- alpha-nickel(II) sulfide (P63/mmc): PET-OMat-S (machine-learned potential) volume 13.3 Å³ per atom [observed: volume 13.60 Å³/atom (diffraction)]